Simulation summary

orthorhombic CaV₃Sb₄ [Fmmm] | r²SCAN | N(EF) with SOC: 0.43 per eV per atom
tetragonal ScHf₂Fe₃ [P4/mmm] | r²SCAN | elastic shear modulus: 92.6 GPa | Young's modulus: 233 GPa | Poisson's ratio (μ): 0.26 | crystallographic density Dx: 10.4 g cm⁻³ | bulk modulus under hydrostatic loading: 163 GPa | universal anisotropy index A^U: 0.34
AuZn(100) (Pm3̄m)/Ca₄Sb₂O(001) (I4/mmm) stack | r2SCAN+rVV10 | shortest nearest-neighbor distance across the interface: 2.74 angstrom | dipole-induced potential shift at the interface: 1.65 eV
tetragonal Y₂Pt₄CuGe₃ [P4̄m2] | r²SCAN | ε2^inter(0.5 eV): 51 | ε2^inter(0.75 eV): 44 | ε2^inter(1 eV): 28 | ε2^inter(1.25 eV): 22 | ε2^inter(1.5 eV): 19 | ε2^inter(2 eV): 13
tetragonal LiGa₃As₂Te₂ [P4̄m2] | HSE (remark: without LO-TO splitting) | highest phonon wavenumber at q = 0 (without LO–TO splitting): 367 cm⁻¹
tetragonal Cs₂SrPu₂O₇ [I4/mmm] | r2SCAN shifted to the HSE06 gap | refractive index at 589 nm (E ⊥ c): 2.11 | index of refraction for c-polarized light (589 nm): 2.14
Li2CePrO2Se2 [P4mm] | r²SCAN | cell volume per atom: 18.6 A^3/atom
tetragonal ordered CaS₀.₇₅Se₀.₂₅ [P4/mmm], 1.5 GPa | r²SCAN | softest optical mode frequency at q = 0 (negative if unstable): 76.95 cm⁻¹ | mean electronic dielectric constant ε∞: 4.763 | mean long-wavelength refractive index: 2.183 | birefringence Δn (ne − no): -0.003
monoclinic YIn₃S₆ [P2₁/m], hole trapped by its own lattice distortion | r²SCAN | self-trapping energy: 0.15 eV | level position above the VBM: 0.69 eV | structural distortion energy ΔE_dist: 0.54 eV
orthorhombic Rb₅ThF₉ [Cmc2₁] | r²SCAN | convex hull distance ΔE_hull: 0.0 meV per atom | E_coh: 4.65 eV atom⁻¹ | crystallographic density Dx: 4.60 g cm⁻³ | heat of formation with spin-orbit effects included: -3.481 eV atom⁻¹
CsRbPbCl4 [I4mm] | r2SCAN+rVV10 | computed smallest valence-to-conduction band separation at the same k-point: 2.94 eV | computed band gap including spin-orbit coupling: 2.03 eV
monoclinic Nb₂V₃Si₄(102) surface [P2₁/c] | r²SCAN | surface energy per unit area: 2.21 J/m²
monoclinic Os₃H₂C₈O₈S₂ [C2/c] | r2SCAN+rVV10 | cell volume per atom: 15.2 A^3/atom [measured: volume = 16.31 Å³/atom (diffraction)]
monoclinic C₂H₅ClCuO₄ [P2₁/c] | r2SCAN+rVV10 | total magnetic moment per atom: 0.08 μ_B/atom
orthorhombic Ca₆Ag₂Zn [Fmmm] | r²SCAN | 44 component of the elastic stiffness tensor in Voigt notation: 14.9 GPa | 55 component of the elastic stiffness tensor in Voigt notation: 16.5 GPa | 66 component of the elastic stiffness tensor in Voigt notation: 14.8 GPa
Cu5O2(AsO4)2 [P-1] | derived from displacements and Berry phases for the dielectric response (r2SCAN+U) | lowest polar transverse optical phonon frequency ωTO: 101 cm⁻¹
monoclinic Ca₆SeTe₅ [C2/m] | GGA-PBEsol | E_form: -1.71 eV atom⁻¹
Fe(110) coating on Y₂SiO₅(001) (X2 oxyorthosilicate type) | r2SCAN+rVV10 (remark: this method failed a lab check: a work of adhesion's change between two substrates) | interface separation energy: 1.36 J/m² | work of adhesion (lesser of the work of separation and twice the metal surface energy): 1.36 J/m² | Young contact angle θY: 122 degrees
trigonal Al₆P₂AsSb₃ [P3m1], biaxially strained by -1.5% in the (112̄0) plane | GGA-PBEsol | cell volume per atom: 24.5 A^3/atom
orthorhombic Si₂O₃Se(011) surface [Ima2] | r²SCAN | surface energy per unit area: 0.98 J/m²
Co6Ge2Si [Amm2] | r²SCAN | highest spin moment in any atom-centred sphere: 1.80 μ_B
KP6 [Pm-3m] | HSE | softest optical mode frequency at q = 0 (negative if unstable): -50.66 cm⁻¹
P4/mmm K2PtCl4(001) on P21/c TaON(100) | r2SCAN+rVV10 with HSE06 band edges | VBO (K₂PtCl₄ − TaON): 2.12 eV | CBO (K₂PtCl₄ − TaON): 2.12 eV
La2CoGaO6 [R-3] | r2SCAN+U | electron occupation of the 4s subshell per gallium atom: 0.4 | occupied Ga 4s band centre relative to the VBM: -6.39 eV | electron occupation of the 4p subshell per gallium atom: 0.7 | occupied Ga 4p band centre relative to the VBM: -4.09 eV | electron occupation of the 2p subshell per oxygen atom: 4.9 | occupied O 2p band centre relative to the VBM: -2.27 eV
orthorhombic MnTaS₄ [Pmn2₁] | r2SCAN+rVV10 | 44 component of the elastic stiffness tensor in Voigt notation: 7.2 GPa | 55 component of the elastic stiffness tensor in Voigt notation: 10.0 GPa | 66 component of the elastic stiffness tensor in Voigt notation: 59.7 GPa
monoclinic C₈H₈CdN₆S₂ [P2₁/c] | HSE | computed smallest valence-to-conduction band separation at the same k-point: 5.42 eV | computed band gap including spin-orbit coupling: 5.41 eV
triclinic Ca₃LaCr₂Ti₂O₁₂ [P1] | r2SCAN+U | elastic shear modulus: 107 GPa | Young's modulus: 269 GPa | Poisson's ratio (μ): 0.26 | crystallographic density Dx: 4.83 g cm⁻³ | bulk modulus under hydrostatic loading: 190 GPa | universal anisotropy index A^U: 0.03
tetragonal Ag₂MgGeS₄(112) surface [I4̄], terminated by S over Ag₂MgGe, from the bulk band edges | r²SCAN | surface IP: 6.98 eV
hexagonal La₂Rh₉B₆ [P6/mmm] | r²SCAN | Vzz(La): 19.9 ×10²¹ V/m² | La-site field-gradient asymmetry parameter: 0.00 | absolute value of the nuclear quadrupole coupling constant of lanthanum: 98.9 MHz | max. NQR freq. (La): 21.2 MHz
tetragonal HfZn₂In [P4/mmm] | r²SCAN | ρλ product along the least favorable axis: 17.1 ×10⁻¹⁶ Ω m²
Na3Cr2PuS6 [C2/m] | r²SCAN | convex hull distance ΔE_hull: 44 meV per atom | E_coh: 4.05 eV atom⁻¹ | crystallographic density Dx: 4.27 g cm⁻³ | heat of formation with spin-orbit effects included: -1.442 eV atom⁻¹
güggenite (MgCu₂O₃), +1.5% shear, axes [100] and [001] | AM05 | electronic density of states near the Fermi level (within about 0.4 eV): 0.372 states/eV per atom | ΔE vs. the undeformed cell: 0.409 meV per atom | shearing stress: 0.853 GPa